{"formula": "thallium selenoiodide (Tl₆SeI₄)", "sg": "P4/mnc", "lab value": "band gap 1.86 eV (tetragonal, direct)", "xc": "SCAN", "calculated band gap E_g [eV]": 1.8}
{"formula": "Sr3B6O11F2", "sg": "P21", "case": "electrons", "xc": "HSE06 + spin-orbit coupling", "S (600 K, doping 1e+18 cm⁻³) [μV K⁻¹]": -517, "S (600 K, doping 1e+19 cm⁻³) [μV K⁻¹]": -321, "S (600 K, doping 1e+20 cm⁻³) [μV K⁻¹]": -142}
{"formula": "Be2Ge2AsP3", "sg": "C2", "xc": "HSE06 + spin-orbit coupling", "intrinsic Seebeck coefficient at 900 K [μV K⁻¹]": 82}
{"formula": "CaZn₃Al₄", "sg": "P4/mmm", "xc": "DFT-r2SCAN", "DOS within ~0.2 eV of E_F [states/eV per atom]": 0.287}
{"formula": "RbCaP₃O₉", "sg": "P6̄c2", "xc": "DFT-r2SCAN", "distance to the convex hull [meV atom⁻¹]": 0.0, "cohesive energy E_c [eV/atom]": 5.38, "ρ [g/cm^3]": 2.76}
{"formula": "MgHfPd₂Bi₂", "sg": "I4̄2d", "xc": "DFT-r2SCAN", "calculated band gap E_g [eV]": 0.0}
{"formula": "breyite (CaSiO3)", "sg": "P-1", "lab value": "volume 12.18 Å³/atom (diffraction)", "xc": "DFT-r2SCAN", "mean atomic volume [A^3/atom]": 13}
{"formula": "Li3CoO3", "sg": "P-1", "xc": "DFT-HSE06", "highest Co on-site moment magnitude within atom-centered spheres [Bohr magnetons]": 2.83, "highest O on-site moment magnitude within atom-centered spheres [Bohr magnetons]": 0.32}
{"formula": "C₄H₂₀MnN₄O₁₈V₆", "sg": "P1̄", "xc": "r2SCAN+U+rVV10", "T_CW [K]": 0.20}
{"formula": "Y2Ag2Te", "sg": "P-6m2", "case": "on the lattice of Y2Cu2Te", "xc": "DFT-HSE06", "lowest zone-center optical phonon frequency (negative if imaginary) [cm^-1]": -81.94}
{"formula": "Gd8W7Mo5O48", "sg": "P1", "xc": "DFT-r2SCAN", "remark": "without LO-TO splitting", "top zone-centre optical mode [cm^-1]": 1005}
{"formula": "YAG (yttrium aluminum garnet)", "lab value": "static permittivity 10.6 (garnet, single crystal, microwave frequency)", "xc": "DFT-r2SCAN", "total (electronic + ionic) dielectric constant": 11}
{"formula": "BaIr₅B₃", "sg": "P4/nbm", "xc": "DFT-r2SCAN", "mean atomic volume [A^3/atom]": 16}
{"formula": "rubidium hexafluorouranate(IV) (Rb₂UF₆)", "sg": "Cmcm", "xc": "r2SCAN+U", "average QTAIM charge of Rb [e]": 0.92, "average QTAIM charge of U [e]": 2.87, "average QTAIM charge of F [e]": -0.78}
{"formula": "SnGe7Te8", "sg": "R3m", "xc": "r2SCAN+rVV10", "vibrational free energy at 50 K [meV atom⁻¹]": 18, "vibrational free energy at 100 K [meV atom⁻¹]": 10, "vibrational free energy at 200 K [meV atom⁻¹]": -19, "vibrational free energy at 298 K [meV atom⁻¹]": -60, "vibrational free energy at 600 K [meV atom⁻¹]": -231, "vibrational free energy at 1000 K [meV atom⁻¹]": -518}
{"formula": "zirconium germanate (ZrGeO₄)", "sg": "I4₁/a", "case": "conduction-band electrons", "xc": "HSE06 + spin-orbit coupling", "S (300 K, doping 1e+18 cm⁻³) [μV K⁻¹]": -651, "S (300 K, doping 1e+19 cm⁻³) [μV K⁻¹]": -453, "S (300 K, doping 1e+20 cm⁻³) [μV K⁻¹]": -259, "S (300 K, doping 1e+21 cm⁻³) [μV K⁻¹]": -94}
{"formula": "hafnium diselenide (HfSe₂)", "sg": "P3̄m1", "xc": "HSE06+D3", "formation energy [eV/atom]": -1.5}
{"formula": "Pd5In3", "sg": "Pbam", "case": "(010) surface, ending in Pd over In and, on the other side, ending in PdIn over Pd", "xc": "DFT-r2SCAN", "avg. surface energy γ_s [J/m2]": 1.28, "isotropic part of the mean tensile surface stress [N/m]": 2.4}
{"formula": "Ti₂MnAu₉", "sg": "P4/mmm", "xc": "DFT-PBEsol", "ρ [g/cm^3]": 15.85, "a [Å]": 4.047, "Ti-site bond length averaged over the 12 nearest neighbours [Å]": 2.877}
{"formula": "Mn₂CoSi₃", "sg": "Pnma", "xc": "DFT-r2SCAN", "formation energy [eV/atom]": -0.3}
{"formula": "Rh₂B", "sg": "Pnma", "xc": "DFT-r2SCAN", "free-carrier plasma frequency [eV]": 3.27, "root-mean-square Fermi velocity [×10⁵ m/s]": 2.51, "λ × ρ_0 [×10⁻¹⁶ Ω m²]": 12.8, "minimum plasma energy ħω_p [eV]": 2.93, "ω_p,max [eV]": 3.47, "best-axis ρλ [×10⁻¹⁶ Ω m²]": 11.3}
{"formula": "Sr₃MnHf₂O₉", "sg": "P3̄m1", "xc": "DFT-HSE06", "calculated band gap E_g [eV]": 4.0}
{"formula": "Ti₅NbBi₂", "sg": "P4̄m2", "xc": "DFT-r2SCAN", "magnetic moment [μB per atom]": 0.6}
{"formula": "La₄IrSe₂S", "sg": "P2/m", "case": "(1 0 0) facet, top layer half a layer of SeS, then La", "xc": "r2SCAN+rVV10", "γ_surf [J/m2]": 1.2}
{"formula": "La₂MnCu₃Ge₄", "sg": "P4̄m2", "xc": "DFT-r2SCAN", "magnetic moment at the La site [Bohr magnetons]": 0.04, "magnetic moment at the Mn site [Bohr magnetons]": 3.82}
{"formula": "Ba₃Mn₂S₇", "sg": "I4/mmm", "case": "at 300 K", "xc": "DFT-r2SCAN", "remark": "metallic, and in good metals electrons carry most of the heat; the lattice part leaves out scattering by electrons, so may be too high", "κ_L along a [W m-1 K-1]": 1.2, "κ_L,b [W m-1 K-1]": 1.2, "κ_L along c [W m-1 K-1]": 0.57}
{"formula": "Sc₅Ti₆B₁₀C₆", "sg": "P3̄m1", "xc": "r2SCAN+rVV10", "formation energy [eV/atom]": -0.9}
{"formula": "C₁₃H₉F₄I₂NOS", "sg": "P2₁", "xc": "r2SCAN+rVV10", "average QTAIM atomic volume of C [Å^3]": 10.2, "average QTAIM atomic volume of H [Å^3]": 6.2, "average QTAIM atomic volume of O [Å^3]": 17.2, "average QTAIM atomic volume of N [Å^3]": 16.8, "average QTAIM atomic volume of S [Å^3]": 15.2, "average QTAIM atomic volume of I [Å^3]": 43.1}
{"formula": "L12-ordered Fe₃Pt", "case": "As dopant on a Fe site, 1 in 24", "xc": "DFT-HSE06", "remark": "doubtful: the cells may differ in a second way, such as a distortion that only some of them made, so their differences needn't come from the stated change", "energy of substitution [eV]": -1.4}
{"formula": "LiCuCO₃", "sg": "P2₁/c", "case": "Mg dopant on a Cu site", "xc": "DD-RSH-CAM", "E(+/−) - E_VBM [eV]": 3.52, "E_CBM - E(+/−) [eV]": 2.01}
{"formula": "MgCd₃Te₄", "sg": "P4̄3m", "case": "Ag dopant on a Mg site", "xc": "the study of a defect (r2SCAN+rVV10, against HSE06's band edges, with one trapped carrier's self-interaction removed)", "energy of formation of the defect with the Fermi energy at the gap centre, in the growth limit that favours it [eV]": 0.30}
{"formula": "BaCdOSe", "sg": "P6₃mc", "xc": "r2SCAN+rVV10", "bulk/shear modulus ratio": 2.48, "longitudinal sound velocity [km s⁻¹]": 3.80, "transverse speed of sound [km s⁻¹]": 1.95, "Debye sound velocity v_D [km s⁻¹]": 2.18, "Debye temperature [K]": 222, "lower limit of lattice thermal conductivity [W m-1 K-1]": 0.50}